Computed values

Crystal & Symmetry & Case & Functional & Remark & Result & measured \\
\hline
Ca4P2O & #139 & - & DFT-r2SCAN & - & computed minimum direct energy gap 1.861 eV & - \\
B4P3As & #121 & ε_[001] = -1%, uniaxial & DFT-PBEsol & - & mean transverse normal strain 0.202 % & - \\
δ-AuSn (10-11) surface & - & - & DFT-r2SCAN & - & E_surf 0.65 J/m² & - \\
Tl2AgAlF6 & Fm-3m & - & DFT-HSE06 & - & computed bandgap 5.02 eV & - \\
Zr2PbP & #194 & - & N12 & - & electronic density of states near the Fermi level (within about 0.2 eV) 0.606 states/eV per atom & - \\
ordered In0.5Ga0.5N & #26 & - & r2SCAN+rVV10 & - & magnetic moment per atom 0.00 μ_B/atom & - \\
rock-salt YS & Fm-3m & - & revPBE+D3 & - & polycrystalline shear modulus G 48.3 GPa; polycrystalline Young's modulus E 126 GPa; effective isotropic Poisson ratio 0.298; elastic stiffness c11 272 GPa; elastic stiffness c12 19.8 GPa; elastic stiffness c13 19.8 GPa & shear modulus 48.88 GPa (single crystal, isotropic average of ultrasonic single-crystal elastic constants), Young's modulus 125.5 GPa (single crystal, isotropic average of ultrasonic single-crystal elastic constants), Poisson's ratio 0.284 (NaCl type, polycrystal), C11 250 GPa, C12 20 GPa \\
NaSrCdBi & #216 & - & DFT-PBEsol & - & isotropic aggregate VP 2.850 km/s; aggregate shear-wave velocity VS 1.593 km/s; ΘD (elastic) 170.2 K & - \\
BaNi2Cu3 & #191 & - & r2SCAN+SOC & - & electronic density of states near the Fermi level (within about 0.2 eV) 0.429 states/eV per atom & - \\
Hf6BP2 & #189 & - & DFT-r2SCAN & - & first-neighbor distance r(Hf–B) 2.47 Å; first-neighbor distance r(Hf–P) 2.73 Å & - \\
Tl3Sc2US6 & #12 & - & r2SCAN shifted to the HSE06 gap & - & computed optical absorption onset relative to Eg 0.15 eV; optical absorption edge at 10 μm⁻¹ (direct transitions only) 1.19 eV; α_dir(589 nm) 4.9 per μm; theoretical maximum power conversion efficiency of a 0.5 μm thick solar cell from direct absorption 26.2 % & - \\
Mg3GeTe4 & #121 & - & r2SCAN and r2SCAN+rVV10 & signs depend on the cell's orientation & ionic Pockels tensor component r41^ion 1.03 pm/V; ionic Pockels tensor component r63^ion 0.03 pm/V & - \\
La2AgSi3 & #69 & - & DFT-r2SCAN & - & mean interband ε″ (800–2500 nm) 25 & - \\
Rb2I3BrF2 & Amm2 & Amm2 order with 0% unlike pairs & DFT-r2SCAN & - & E_f -1.53 eV/atom & - \\
AuSb2S2 & #11 & - & r2SCAN+rVV10 & - & elastic modulus c11 46.8 GPa; elastic modulus c12 20.3 GPa; elastic modulus c13 22.9 GPa; elastic modulus c23 31.5 GPa; elastic modulus c33 34.9 GPa & - \\
CsCl-type GdCd & Pm-3m & (111) surface, ending in half a plane of Cd over Gd & DFT-r2SCAN & - & outward shift δz of outer Cd atoms with respect to mid-slab -0.25 Å & - \\
BaGaIrO6 & #149 & - & r2SCAN shifted to the HSE06 gap & - & ordinary index no at 589 nm (E ⊥ c) 2.77; index of refraction along c at a wavelength of 589 nm 2.63 & - \\
SrN & #12 & - & DFT-HSE06 & - & computed minimum direct band gap 1.13 eV & - \\
Cu2CrGeSe4 & Pmn21 & - & PBEsol+DMFT & - & maximum long-time d-shell magnetic moment in the paramagnetic phase 4.480 μB; maximum equal-time d-shell moment 4.546 μB & - \\
Cu2V1.5As0.5O7 & #15 & random mixed crystal & DFT-r2SCAN & - & average V–O bond length 1.72 Å; average As–O bond length 1.69 Å & - \\
Rb2VSe5 (001) surface & #5 & slab thickness = 9.8 Å & DFT-PBEsol & not the ground state & magnetic moment per atom 0.00 μ_B/atom & - \\
Ag6Ga & #166 & - & DFT-r2SCAN & - & unscreened intraband plasma energy 7.93 eV; minimum Drude plasma frequency over polarization directions 7.63 eV; plasmonic FOM (−Re ε/Im ε) at 633 nm 3.5; solar absorptance αs (opaque) 17 %; visible transmittance T_vis at a film thickness of 10 nm 48 %; width of the energy range where the principal components of Re ε differ in sign 0.00 eV & - \\
Be2ZnCd2SSe4 & #9 & P1-type order, 58% pairs of dissimilar atoms & DFT-r2SCAN & - & electron effective mass m* 0.18 m₀ & - \\
K4RaU3O12 & #166 & - & DFT-r2SCAN & - & mean K Bader volume 19.5 Å³; mean Ra Bader volume 26.7 Å³; mean U Bader volume 14.4 Å³; mean O Bader volume 16.2 Å³ & - \\
junction between BaZr0.5Sn0.5O3 and BaZr0.5Ge0.5O3 on BaZr0.5Ge0.5O3(001) & - & - & a dielectric-dependent hybrid + SOC & this method failed a lab check: barrier for electrons & CBO (BaZr0.5Ge0.5O3 relative to BaZr0.5Sn0.5O3) -0.501 eV & - \\
La2Ni3Sn & #187 & keeping the La2Ni3Ge lattice & HISS & - & computed bandgap 0.00 eV & - \\
YPdAs & #62 & - & r2SCAN + SOC & The undoped crystal's own electrons and holes change the coefficient by 10 μV/K or more up to 10¹⁹ per cm³ at 300 K, up to 10²⁰ at 600 K and up to 10²⁰ at 900 K, and the second set's often at heavier doping and lower temperature too. Those values, of which some even have their sign reversed, hang on the gap, and on giving electrons and holes the same relaxation time. r2SCAN can close a real gap. HSE06 gives these bands a gap of 0.02 eV & thermopower S (undoped, c direction, 300 K) -51 μV/K; thermopower S (undoped, c direction, 600 K) -61 μV/K; thermopower S (undoped, c direction, 900 K) -65 μV/K & - \\
RbGeCl3 & #11 & - & r2SCAN+rVV10 & - & hole effective mass at 2° from the a axis 1.3 m₀; b-axis hole mass mh,b 4.0 m₀; mh* (2° from c*) 8.9 m₀ & - \\
BaAu3Ga4 & #123 & - & DFT-r2SCAN & - & ε2^inter(0.5 eV) 50; ε2^inter(0.75 eV) 34; ε2^inter(1 eV) 34; ε2^inter(1.25 eV) 41; ε2^inter(1.5 eV) 30; ε2^inter(2 eV) 20 & - \\
C16H12CuN4O4 & #15 & - & r2SCAN+rVV10 & - & elastic modulus c44 14.0 GPa; elastic modulus c55 8.9 GPa; elastic modulus c66 8.1 GPa; elastic modulus c15 0.4 GPa; elastic modulus c25 2.2 GPa; elastic modulus c35 1.1 GPa & - \\
V2Ni3Rh4 & #12 & - & r2SCAN + SOC & - & magnetic polarization J (spin only) 0.14 T & - \\
Zr2Pd2Al & #15 & - & DFT-r2SCAN & - & ε2^inter(0.5 eV) 82; ε2^inter(0.75 eV) 65; ε2^inter(1 eV) 49; ε2^inter(1.25 eV) 36; ε2^inter(1.5 eV) 28; ε2^inter(2 eV) 16 & - \\